Computed values

r2SCAN+D3(BJ)-ATM gives 4H-GeC (-4.5% strain applied along the [0001] axis) (remark: without LO-TO splitting) a highest zone-center phonon frequency of 855 cm⁻¹. HSE06 hybrid DFT gives C30H38N4O6S2 [P-1, #2] a calculated band gap of 4.22 eV. vdW-DF-cx gives Ba2SrSb2 [P-3m1] a volume of 41.7 Å³ per atom. PET-OMat-S (machine-learned potential) gives YCuNiP2 [I-4m2] (remark: without LO-TO splitting) a highest zone-center phonon frequency of 349 cm⁻¹. r2SCAN+rVV10 gives SrBiAs [Cmcm] a states at Fermi level with spin-orbit coupling of 0.42 per eV per atom. HSE06 with spin–orbit coupling gives Sr3Ge2N2 [P21/m] a undoped conductivity over relaxation time (300 K) of 130 ×10¹⁸ per Ω m s, a undoped conductivity over relaxation time (600 K) of 130 ×10¹⁸ per Ω m s and a undoped conductivity over relaxation time (900 K) of 120 ×10¹⁸ per Ω m s. PET-OMat-S (machine-learned potential) predicts that a (010) slab of double perovskite RhZnLa2O6 (8.5 Å thick film) has a surface energy of 1.07 J/m². r2SCAN meta-GGA predicts that Os2CuBa3O9 [C2/m, #12] has a states at Fermi level with spin-orbit coupling of 0.42 per eV per atom. r2SCAN+rVV10 gives Ge3TeSe2 [P3m1, #156] a lattice thermal conductivity in its best direction at 300 K by the Boltzmann equation in r2SCAN of 2.55 W/(m K). r2SCAN meta-GGA gives Ag2N11H3 [P21/c, #14] a mean Bader charge (Ag) of 0.64 e, a mean Bader charge (N) of -0.24 e and a mean Bader charge (H) of 0.45 e. r2SCAN meta-GGA gives NbLiO3 [Pnma, #62] an elastic constant (C11) of 223 GPa, an elastic constant (C12) of 32.6 GPa, an elastic constant (C13) of 68.4 GPa, an elastic constant (C22) of 350 GPa, an elastic constant (C23) of 15.8 GPa and an elastic constant (C33) of 242 GPa. HSE06 hybrid DFT predicts that SnZn2GeAs4 [C2, #5] has a calculated band gap of 0.92 eV. rev-vdW-DF2 gives γ-GaSe [R3m, #160] (at 3 gigapascals) a calculated band gap of 0.65 eV. When GaSe (R3m) at ambient pressure is measured, the band gap is 2.1 eV (Photoluminescence). r2SCAN+U gives Rb2MnF4 [I4/mmm] a mean spins with what they induce (Mn) of 5 μB. PBE0 gives Zr on Al's site next to Zr on Al's site in wurtzite AlN [P63mc] a transition level above valence band (+2/+1) of 3.84 eV, a transition level above valence band (+1/0) of 4.44 eV, a transition level above valence band (0/-1) of 5.17 eV and a transition level above valence band (-1/-2) of 5.88 eV. r2SCAN meta-GGA predicts that Hf4AuN2S [P-6m2, #187] has an electrons per atom (filled shells, S 3p) of 4.5 and a band centre from the Fermi level (filled shells, S 3p) of -6.02 eV. r2SCAN-L predicts that Bi2CuZr6 [P-62m, #189] has a volume of 22.5 Å³ per atom. r2SCAN+rVV10 gives AgK4Br6 [P4/mnc, #128] an electron density of states mass of 1.7 m_e, an effective density of conduction states at 300 K of 5.4e+19 per cm³, a distance to the next conduction band of its spin of 0.00 eV, a hole mass of 0.55 m_e, a hole density of states mass of 3.5 m_e and an effective density of valence states at 300 K of 1.6e+20 per cm³. AM05 predicts that Cd6PtSr [P4/mmm, #123] has a density of states within about 0.2 eV of the Fermi level of 0.501 states/eV per atom. r2SCAN meta-GGA predicts that Al2GaInS4 [I422, #97] has a density of 3.42 g/cm³, an energy above competing phases of 116 meV/atom and a cohesive energy of 3.90 eV/atom. r2SCAN meta-GGA predicts that Ag2CuLa3 [Cmmm, #65] has an electrons per atom (filled shells, Ag 4d) of 9.7 and a band centre from the Fermi level (filled shells, Ag 4d) of -5.08 eV. r2SCAN+rVV10 gives the 193Ir Mössbauer spectrum of Cs2IrBrCl5 [I4mm] an isomer shift against Ir metal (Ir) of -1.16 mm/s. r2SCAN with HSE06 band edges gives substitutional C on the O site in PdSO4 [C2/c, #15] (Wyckoff position 8f (0.17, 0.06, 0.79), at the chemical potential limit most favorable to the defect) (remark: further charges may be stable) a formation energy with Fermi level in mid gap of 4.11 eV. r2SCAN+rVV10 with HSE06 band edges gives the P-4m2 CdZnTe2(100) [zincblende (110)]/I-42d ZnSnSb2(110) heterointerface (remark: not checked against measurements) a valence offset (film less substrate) of -0.75 eV and a conduction offset (film less substrate) of 0.42 eV.